Laboratory data

When LaCuS2 (P21/c, 16 atoms per cell, diffraction) is measured, the conventional cell volume is 333.8 Å³. Researchers measured LiCuBP2O11 (P61, 96 atoms per cell, 293 K, diffraction) and found that its conventional cell volume is 1212 Å³. When PrCl3O12 (P63/m, Z = 2, diffraction) is measured, the conventional cell volume is 441.5 Å³. When LuPO4 (I41/amd, Z = 4, diffraction) is measured, the conventional cell volume is 274.7 Å³. When Ba2ZnMoO6 (Fm-3m, 40 atoms per cell) is measured, the conventional cell volume is 532 Å³. When DyRe2 (MgZn2 type (C14), P63/mmc, Z = 4) is measured, the conventional cell volume is 220.9 Å³. Researchers measured NiTa2O6 (tri-rutile, P42/mnm, 18 atoms per cell, powder, diffraction) and found that its conventional cell volume is 204 Å³. Researchers measured NaSm2IrO6 (P21/c, Z = 2, 294 K, diffraction) and found that its conventional cell volume is 253.3 Å³. Researchers measured NiAg2O2 (R-3m, hexagonal axes, 15 atoms per cell, diffraction) and found that its conventional cell volume is 177.4 Å³. When LaRh3 (R-3m, hexagonal axes, 36 atoms per cell, diffraction) is measured, the conventional cell volume is 650 Å³. When Er2Mo2C3 (C2/m, 14 atoms per cell, diffraction) is measured, the conventional cell volume is 200.9 Å³. Researchers measured CrSi2 (hexagonal, P6222, Z = 3) and found that its conventional cell volume is 108 Å³. When K2MgF4 (K2NiF4 type, I4/mmm, Z = 2) is measured, the conventional cell volume is 208.8 Å³. When LuFe2O4 (R-3m, hexagonal axes, Z = 3, polycrystal, laboratory XRD) is measured, the conventional cell volume is 258.7 Å³. When U (γ, bcc, Im-3m, 2 atoms per cell, high-temperature phase) is measured, the conventional cell volume is 43.99 Å³. When C10H7F2O2 (P-1, 42 atoms per cell, 203 K, diffraction) is measured, the conventional cell volume is 425.6 Å³.